First-principles data

| Formula | Space group | Case | Theory | Remark | Calculated max. energy gap near E_F [eV] | Calculated occupied-unoccupied gap [eV] | experimental value |
|---|---|---|---|---|---|---|---|
| pyrochlore lanthanum stannate | - | Na(Sn), sublattice concentration 1/8 | r²SCAN | - | 3.079 | 0.000 | undoped La2Sn2O7 (pyrochlore, Fd-3m): band gap = 4.3 eV |
| InGa3P2Sb2 | R3m | - | M06-2X | doubtful | 1.590 | 1.590 | - |
| rhombohedral Zn₂Hg₂MgS₅ | R3m | - | r2SCAN+D3(BJ) | - | 1.135 | 1.135 | - |
| WMoSe4 | R3m | neutral Se vacancy (site 1 of 4), 24-atom cell | HSEsol | - | 1.019 | 1.019 | Mo0.5W0.5Se2 (monolayer, P63/mmc): optical gap = 1.65 eV (monolayer, 12 K, photoluminescence) |